DFT results

r²SCAN predicts that La₂SiO₄CN₂ (P2₁/c) (at 300 K) has a Λ_median of heat-carrying phonons of 7.3 nm, a median velocity of the phonons responsible for heat conduction of 2.4 km/s and a median τ of heat-carrying phonons of 2.6 ps.
r²SCAN gives HfGe₂ on a SiGe (001) substrate a specific interfacial energy of 1.03 J/m².
r²SCAN gives AlGaIn₂Sb₄ (Amm2) (+1% biaxial strain in the (001) plane) an a-axis lattice constant of 4.541 angstrom, a unit-cell edge length b of 9.073 angstrom, a c lattice constant of 12.58 angstrom, a D_calc of 5.212 g/cm³, a mean nearest-neighbour distance of 2.729 angstrom and a min. Sb–1NN distance of 2.694 angstrom.
r²SCAN gives Ba₂SiO₂S₂ (P2₁/m) (at 300 K) a lattice heat conductivity of 2.3 W m⁻¹ K⁻¹, an isotopically pure κ_ph of 2.3 W m⁻¹ K⁻¹, a lattice thermal conductivity at a grain size of 100 nm of 1.6 W m⁻¹ K⁻¹, a lattice contribution to the thermal diffusivity of 1.4 mm²/s, an isochoric volumetric heat capacity of 1.56 MJ/(m³ K) and a heat-capacity-weighted mean anharmonic linewidth relative to frequency (%) of 2.7.
HSE gives TiLi₂F₆ (P4₂/mnm) (at 3 GPa) a theoretical E_gap of 6.78 eV.
r²SCAN gives Cu₂RhNi (P4mm) a bare conduction-electron plasma energy E_p of 5.68 eV, a smallest principal value of unscreened ħω_p of 5.37 eV, a plasmonic figure of merit −ε′/ε″ at 633 nm of 0.73, a solar energy absorption of an opaque layer of 27 %, a T_vis of a 10 nm film of 20 % and a hyperbolic bandwidth of 0.00 eV.
r²SCAN predicts that the CdHg₃Te₄(110) surface (P4̄3m) has a surface energy of 0.18 J/m².
r²SCAN gives VZnNaO₄ (I4̄) a V_zz(O) of 3.68 ×10²¹ V/m², a quadrupole asymmetry parameter for oxygen of 0.46, an abs(C_Q) for O of 2.28 MHz and a highest O NQR frequency of 0.659 MHz.
r²SCAN predicts that K2Ti2O5 (C2/m) has a separation between the self-trapped electron level and the bottom of the conduction band of 1.39 eV, an electron self-trapping energy of 0.51 eV and a self-trapping energy of a metal- or metalloid-centered electron polaron of 0.51 eV.
When unstrained TiCo (Pm-3m) is measured, the band gap is 0 eV (a metal, no gap). vdW-DF gives TiCo (Pm-3m) (-2.4% uniaxial strain along [111]) a theoretical E_gap of 0.00 eV.
r²SCAN predicts that Ca2Pt2InSn3 (Cm) has a plasma frequency ω_p of 4.10 eV, an RMS Fermi velocity of 6.73 ×10⁵ m/s, a product of electrical resistivity ρ and carrier mean free path λ of 21.2 ×10⁻¹⁶ Ω m², a ħω_p,min of 3.74 eV, a plasma frequency along the direction where it is highest of 4.29 eV and a resistivity × MFP along the best axis of 19.1 ×10⁻¹⁶ Ω m².
HSE predicts that In₂Mg (R32) (remark: doubtful: it includes the strain energy of another functional's geometry) has a formation energy of -0.04 eV per atom.
r2SCAN+rVV10 gives Os-189 Mossbauer data on OsNaH₂Cl₈ (C2/m) an isomer shift δ at the Os site referred to the iridium-189 source of 0.13 mm/s.
r2SCAN+rVV10 gives CoC₂N₂S₂ (C2/m) (at 2 GPa) a lowest zone-centre optic mode frequency (negative when imaginary) of 153.7 1/cm.
r2SCAN+rVV10 predicts that Al₂EuSe₄ (Cccm) has a depth of the other spin channel's band edge below the valence band maximum of 2.25 eV and a width of the fully spin-polarized energy window above the CBM of 0.26 eV.
r2SCAN+U gives PuMgLi₂O₄ (I4̄m2) a volume of 11.0 Å^3/atom.
r2SCAN+rVV10 predicts that U₂Tl₃LiSe₆ (C2/m) has an average Bader volume of Li of 4.4 Å³, an average Bader volume of Tl of 30.6 Å³, an average Bader volume of U of 20.8 Å³ and an average Bader volume of Se of 33.8 Å³.
r²SCAN gives RuNiSe₄ (P2₁/c) (at 600 K) a lattice heat conductivity of 5.0 W m⁻¹ K⁻¹, an isotopically pure κ_ph of 5.2 W m⁻¹ K⁻¹, a lattice thermal conductivity at a grain size of 100 nm of 4.1 W m⁻¹ K⁻¹, a lattice contribution to the thermal diffusivity of 2.2 mm²/s, an isochoric volumetric heat capacity of 2.26 MJ/(m³ K) and a heat-capacity-weighted mean anharmonic linewidth relative to frequency (%) of 0.95.
HSE predicts that AlSbO₄ (P4̄2₁m) has a magnetic moment per atom of 0.00 μB per atom.
r2SCAN with HSE06 band edges gives MoSi2 on GaAs(001) (remark: this method failed a lab check: a barrier's change between two contacts on one III–V crystal; this method failed a lab check: a barrier's change between two nitrides or other such compounds on Si or Ge) an n-type SBH of 0.72 eV and a p-type SBH of 0.51 eV.
Measurements on C9H6FNO3S (P-1) find a volume of 11.53 Å³/atom (298 K, diffraction). rVV10 predicts that C9H6FNO3S (P-1) has a volume of 10.4 Å^3/atom.
r2SCAN + spin-orbit coupling predicts that PdHgCs₂Cl₆ (I4/mmm) (remark: The undoped crystal's own electrons and holes change the coefficient by 10 μV/K or more up to 10¹⁸ per cm³ at 900 K, and the second set's often at heavier doping and lower temperature too. Those values hang on the gap, and on giving electrons and holes the same relaxation time. r2SCAN usually makes a gap too narrow. HSE06 gives these bands a gap of 2.15 eV) has a Seebeck coefficient S of the undoped material at 600 K of -71 μV/K and a Seebeck coefficient S of the undoped material at 900 K of -1 μV/K.
r²SCAN gives ZnCa₃Sr₄ (P4/mmm) a density of states at the Fermi level of 1.17 per eV per atom.
r²SCAN gives CsNdP4O12 (P21) a shear modulus μ of 28.6 GPa, a Young modulus of 72.3 GPa, a Poisson ratio of 0.26, a D_calc of 3.42 g/cm³, an incompressibility K of 50.3 GPa and an A^U of 0.24.